We ran HSE06 on HgGeF5 in P-1, triclinic and found that its theoretical band gap is 3.7 eV.
When IrScSi3 in I4mm, tetragonal is calculated with LDA, the density of states within about 0.2 eV of the Fermi level is 0.331 states/eV per atom.
We ran r²SCAN on ZnN2O6 in R-3, rhombohedral and found that its energy above hull is 0.0 meV/atom, its cohesive energy is 3.71 eV/atom and its density is 3.10 g/cm³.
We ran r²SCAN on the 119Sn Mössbauer spectrum of Au14SnGe in Amm2 and found that its isomer shift against CaSnO3 or SnO2 (Sn) is 2.21 mm/s and its quadrupole splitting (Sn) is 0.09 mm/s.
We ran r²SCAN shifted to the HSE06 gap on Cs2NdNpO6 in Fm-3m and found that its onset of direct absorption at 10 per μm is 3.95 eV, its direct absorption at 589 nm is 0.00 per μm and its efficiency of an ideal solar cell 0.5 μm thick by direct absorption is 1.5 %.
When Ru3WSi4 in R3, rhombohedral (on the lattice of WRu3Ge4) is calculated with r²SCAN, the theoretical band gap is 0.0 eV.
When Ir_{Se} in beta-InSe in P6_3/mmc, hexagonal (1 in 16) is calculated with LDA (remark: doubtful: it includes the strain energy of another functional's geometry), the substitution energy is 3.8 eV.
We ran r²SCAN on B3 SrTe and found that its theoretical band gap is 3.2 eV. When SrTe (Fm-3m) is measured, the smallest direct gap is 3.6 eV (optical spectroscopy).
When the (130) GaZr3O surface in Cmcm, orthorhombic (top layer Ga, then Zr) is calculated with r²SCAN, the work function is 3.8 eV.
When Cmmm BiTi8O7(010) on Cmcm SrSn(001) is calculated with r²SCAN+rVV10, the work of separation is 0.888 J/m², the shortest distance across is 2.70 Å and the contact potential is -0.332 eV.
We ran r²SCAN on taaffeite (Al8BeMg3O16) (at 600 K) and found that its frequency below which heat is carried in 100 nm grains (50%) is 143 cm-1 and its frequency below which heat is carried in 100 nm grains (90%) is 267 cm-1.
We ran r²SCAN+rVV10 on BaLaI4 in C2/c and found that its theoretical band gap with spin-orbit coupling is 0.00 eV.